PBEsol+DMFT gives NiAu (P4/nmm) a Sommerfeld parameter γ of 17.374 mJ/(mol K²).

r²SCAN predicts that LaMgZn11 (C2/m) has an energy above hull (E_hull) of 69 meV per atom, an E_coh of 1.87 eV atom⁻¹, a density of states at the Fermi level of 0.21 per eV per atom, a band-structure Sommerfeld coefficient γ_band of 6.4 mJ/(mol K²) and a volumetric mass density of 6.92 g/cm3.

r²SCAN predicts that Sc₄Co₂RhGa (R3̄m) has an energy above hull (E_hull) of 17 meV per atom, an E_coh of 4.83 eV atom⁻¹, a density of states at the Fermi level of 0.27 per eV per atom, a band-structure Sommerfeld coefficient γ_band of 5.04 mJ/(mol K²) and a volumetric mass density of 5.80 g/cm3.

r²SCAN predicts that CsBiO₂ (C2/c) has a heat capacity at constant volume (50 K) of 38.8 J/(mol K), a heat capacity at constant volume (100 K) of 58.0 J/(mol K), a heat capacity at constant volume (200 K) of 78.4 J/(mol K), a heat capacity at constant volume (298 K) of 88.0 J/(mol K), a heat capacity at constant volume (600 K) of 96.4 J/(mol K) and a heat capacity at constant volume (1000 K) of 98.4 J/(mol K).

r2SCAN, harmonic gives AlOF (P-6m2) an upper edge divided by lower edge of the lowest-frequency gap in the r2SCAN phonon spectrum (set to 1 without a gap) of 1, a zero-point energy (ZPE) calculated with r2SCAN of 82.8 meV per atom and a vibrational entropy S_vib at 298 K (r2SCAN) of 42.3 J/(mol K).

r²SCAN predicts that SrCu₄Zn₄ (I4/m) has an energy above hull (E_hull) of 36 meV per atom, an E_coh of 2.72 eV atom⁻¹, a density of states at the Fermi level of 0.35 per eV per atom, a band-structure Sommerfeld coefficient γ_band of 7.29 mJ/(mol K²) and a volumetric mass density of 6.65 g/cm3.

r2SCAN+rVV10, quasi-harmonic to first order, at constant pressure, with the electrons' part, if any predicts that Cs₄V₂O₇ (C2/m) has a r2SCAN isobaric heat capacity at 300 K of 274 J/(mol K).

Experimentally, Co2B (I4/mcm) has a band gap of 0 eV (a metal, no gap) and a Sommerfeld coefficient of 13.401 mJ/(mol K²). PBEsol+DMFT at 600 K with a fixed double counting, paramagnetic predicts that dicobalt boride (I4/mcm) (double counting: fixed, bands: pbesol, kelvin: 600) has an energy gap from paramagnetic DMFT of 0.0 eV, a DMFT mass renormalization of 1.79, a Sommerfeld parameter γ per f.u. in dynamical mean-field theory (DMFT) of 32.9 mJ/(mol K²), a maximum persistent local magnetic moment along one axis in the paramagnetic state (DMFT) of 0.46 μ_B and a maximum DMFT instantaneous local moment √⟨m_z²⟩ of 1.49 μ_B.

Measurements on CoB (Pnma) find a Sommerfeld coefficient of 0.66 mJ/(mol K²). Measurements on CoB (orthorhombic, Pnma) find a density of 7.32 g/cm³. r²SCAN gives cobalt monoboride (CoB) (I4₁/amd) an energy above hull (E_hull) of 36 meV per atom, an E_coh of 5.71 eV atom⁻¹, a density of states at the Fermi level of 0.38 per eV per atom, a band-structure Sommerfeld coefficient γ_band of 1.78 mJ/(mol K²) and a volumetric mass density of 7.55 g/cm3.

As measured, unstrained TiC (B1 (NaCl type), Fm-3m) has a Sommerfeld coefficient of 0.51 mJ/(mol K²). PBEsol+DMFT predicts that rocksalt titanium carbide (TiC) (Fm3̄m) (+1% [111] uniaxial strain) has a Sommerfeld parameter γ of 0.684 mJ/(mol K²).

Experiment gives InS (Pnnm) a heat capacity of 48.1 J/(mol K) (298 K) and a standard entropy of 67 J/(mol K) (298.15 K). PET-OMAD-S (machine-learned potential) gives orthorhombic InS (Pnnm) a direction-averaged CLTE at 300 K of 15.09 ppm/K, a Grüneisen parameter at 300 K of 0.667, a C_P(T = 300 K) of 47.00 J/(mol K) and an entropy S at T = 298.15 K of 71.32 J/(mol K).

r²SCAN gives LiPaPt₆ (P4/mmm) an energy above hull (E_hull) of 0.0 meV per atom, an E_coh of 6.07 eV atom⁻¹, a density of states at the Fermi level of 0.70 per eV per atom, a band-structure Sommerfeld coefficient γ_band of 13.28 mJ/(mol K²), a volumetric mass density of 18.03 g/cm3 and a SOC-corrected formation energy of -0.800 eV atom⁻¹.

PBEsol+DMFT gives CrCo (Pnma) a Sommerfeld parameter γ of 6.728 mJ/(mol K²).

r²SCAN predicts that Ni₅PtSe₈ (F4̄3m) has an energy above hull (E_hull) of 41 meV per atom, an E_coh of 3.85 eV atom⁻¹, a density of states at the Fermi level of 0.47 per eV per atom, a band-structure Sommerfeld coefficient γ_band of 15.5 mJ/(mol K²), a volumetric mass density of 7.36 g/cm3 and a SOC-corrected formation energy of -0.336 eV atom⁻¹.

PBEsol+DMFT gives Ta5VPdAu (Pm) (2 + 2 superlattice) a Sommerfeld parameter γ of 43.584 mJ/(mol K²).

r²SCAN predicts that Ti5Mn4Rh (P4/mmm) has an energy above hull (E_hull) of 4 meV per atom, an E_coh of 4.48 eV atom⁻¹, a density of states at the Fermi level of 0.67 per eV per atom, a band-structure Sommerfeld coefficient γ_band of 15.8 mJ/(mol K²) and a volumetric mass density of 6.79 g/cm3.

r²SCAN gives Y₃Mg₃RhAu₂ (P6̄2m) an energy above hull (E_hull) of 21 meV per atom, an E_coh of 4.00 eV atom⁻¹, a density of states at the Fermi level of 0.95 per eV per atom, a band-structure Sommerfeld coefficient γ_band of 20.16 mJ/(mol K²), a volumetric mass density of 6.99 g/cm3 and a SOC-corrected formation energy of -0.717 eV atom⁻¹.

r²SCAN gives Ca₄Au₃Sn (Pmm2) an energy above hull (E_hull) of 38 meV per atom, an E_coh of 3.53 eV atom⁻¹, a density of states at the Fermi level of 0.49 per eV per atom, a band-structure Sommerfeld coefficient γ_band of 9.12 mJ/(mol K²), a volumetric mass density of 6.88 g/cm3 and a SOC-corrected formation energy of -0.797 eV atom⁻¹.

PET-OMAD-S (machine-learned potential) predicts that yttrium(III) selenide (Y2Se3) (C2/m) has a lowest zone-centre optic mode frequency (negative when imaginary) of 73.11 cm^-1, a direction-averaged CLTE at 300 K of 11.22 ppm/K, a Grüneisen parameter at 300 K of 0.936, a C_P(T = 300 K) of 121.05 J/(mol K) and an entropy S at T = 298.15 K of 189.65 J/(mol K).

r2SCAN+U predicts that chromium(II) oxide (CrO) (Cccm) has a heat capacity at constant volume (50 K) of 5.4 J/(mol K), a heat capacity at constant volume (100 K) of 15.2 J/(mol K), a heat capacity at constant volume (200 K) of 30.0 J/(mol K), a heat capacity at constant volume (298 K) of 38.2 J/(mol K), a heat capacity at constant volume (600 K) of 46.4 J/(mol K) and a heat capacity at constant volume (1000 K) of 48.6 J/(mol K).

r²SCAN predicts that GaOF (P4₁2₁2) has a heat capacity at constant volume (50 K) of 7.8 J/(mol K), a heat capacity at constant volume (100 K) of 23.7 J/(mol K), a heat capacity at constant volume (200 K) of 45.9 J/(mol K), a heat capacity at constant volume (298 K) of 57.3 J/(mol K), a heat capacity at constant volume (600 K) of 69.3 J/(mol K) and a heat capacity at constant volume (1000 K) of 72.6 J/(mol K).

r²SCAN predicts that Ta7Cu10Ga34 (Cmmm) has an energy above hull (E_hull) of 0.0 meV per atom, an E_coh of 3.92 eV atom⁻¹, a density of states at the Fermi level of 0.22 per eV per atom, a band-structure Sommerfeld coefficient γ_band of 27.0 mJ/(mol K²), a volumetric mass density of 8.72 g/cm3 and a SOC-corrected formation energy of -0.171 eV atom⁻¹.

PBEsol+DMFT gives CrCuAl (P4/nmm) a Sommerfeld parameter γ of 3.129 mJ/(mol K²).

r²SCAN gives SrYAg2 (P4/mmm) an energy above hull (E_hull) of 36 meV per atom, an E_coh of 3.18 eV atom⁻¹, a density of states at the Fermi level of 0.86 per eV per atom, a band-structure Sommerfeld coefficient γ_band of 8.12 mJ/(mol K²) and a volumetric mass density of 6.12 g/cm3.

r²SCAN gives RhPtZn4 (C2/m) an energy above hull (E_hull) of 44 meV per atom, an E_coh of 3.27 eV atom⁻¹, a density of states at the Fermi level of 0.28 per eV per atom, a band-structure Sommerfeld coefficient γ_band of 3.96 mJ/(mol K²), a volumetric mass density of 11.21 g/cm3 and a SOC-corrected formation energy of -0.420 eV atom⁻¹.

r²SCAN predicts that MgMn₂Au₉ (P4/mmm) has an energy above hull (E_hull) of 39 meV per atom, an E_coh of 3.50 eV atom⁻¹, a density of states at the Fermi level of 0.35 per eV per atom, a band-structure Sommerfeld coefficient γ_band of 10.0 mJ/(mol K²), a volumetric mass density of 15.35 g/cm3 and a SOC-corrected formation energy of -0.266 eV atom⁻¹.

r2SCAN+rVV10, harmonic gives VBO₄ (I4̄) a r²SCAN maximum phonon frequency ω_max of 1126 cm^-1, a vibrational entropy S_vib at 298 K (r2SCAN) of 88.8 J/(mol K), a max. imag. phonon freq. (r2SCAN, listed as negative, 0 if none) of 0 cm^-1 and a ρc_v at 298 K (r2SCAN+vdW, harmonic) of 1.893 MJ/(m³·K).

PBEsol+DMFT gives the (112̄0) facet of TiCrAlC (P6̄m2) (film thickness 5.8 Å) a Sommerfeld parameter γ of 6.488 mJ/(mol K²).

GGA-PBEsol predicts that zircon-type BNbO₄ has an entropy S at T = 298.15 K of 66.18 J/(mol K).

Measurements on FeF3 (R-3c) find a heat capacity of 91 J/(mol K) (D0_12, 298 K). r2SCAN+U predicts that α-iron(III) fluoride (FeF3) has a heat capacity at constant volume (50 K) of 13.6 J/(mol K), a heat capacity at constant volume (100 K) of 38.4 J/(mol K), a heat capacity at constant volume (200 K) of 68.8 J/(mol K), a heat capacity at constant volume (298 K) of 82.4 J/(mol K), a heat capacity at constant volume (600 K) of 94.8 J/(mol K) and a heat capacity at constant volume (1000 K) of 98.0 J/(mol K).

PBEsol+DMFT predicts that Mn₂CoMg (F4̄3m) (in the unit cell of Mn₂CoAl) has a Sommerfeld parameter γ of 64.28 mJ/(mol K²).

When Fe2SiO4 (Pnma) is measured, the heat capacity is 132.9 J/(mol K) (298.15 K, evaluated table of thermochemical data). r2SCAN+U gives iron orthosilicate (Fe2SiO4) (Pnma) a heat capacity at constant volume (50 K) of 16.1 J/(mol K), a heat capacity at constant volume (100 K) of 51.1 J/(mol K), a heat capacity at constant volume (200 K) of 99.4 J/(mol K), a heat capacity at constant volume (298 K) of 126.0 J/(mol K), a heat capacity at constant volume (600 K) of 157.5 J/(mol K) and a heat capacity at constant volume (1000 K) of 168.0 J/(mol K).